r2SCAN meta-GGA predicts that C1 Mn3 N1 (Cmcm) has a volume of 10.5 Å³ per atom.
r2SCAN meta-GGA predicts that Ba1 Ge1 Pt3 (P4/nmm) has a net moment of 0.00 μB per atom.
evGW0 from r²SCAN gives As1 K1 Zn1 (P6̄m2) a least direct gap by evGW0 of 1.46 eV.
r²SCAN+rVV10 predicts that Fe2SeS2 (Imm2) has an energy of formation of -0.41 eV per atom.
r²SCAN+rVV10 predicts that Al1 K1 S4 Si1 (I222) has a net moment of 0.00 μB per atom.
r²SCAN+rVV10 predicts that Ba1 Mg2 Sb2 (P3̄m1) has a volume of 32.1 Å³ per atom. When it is measured, the volume is 31.92 Å³/atom (diffraction).
rev-vdW-DF2 gives a 2D sheet of alpha-platinum dioxide (P3̄m1) (1 layer) a cleavage energy of 0.37 J/m².
a learned potential, which relaxed it where DFT didn't predicts that Cu1 F2 O2 Si1 (Cmcm) has a volume, as a learned potential alone relaxes it of 11.79 Å³ per atom, a formation energy, as a learned potential alone relaxes it of -2.507 eV per atom and an energy above rivals, as a learned potential alone relaxes it of 8 meV per atom.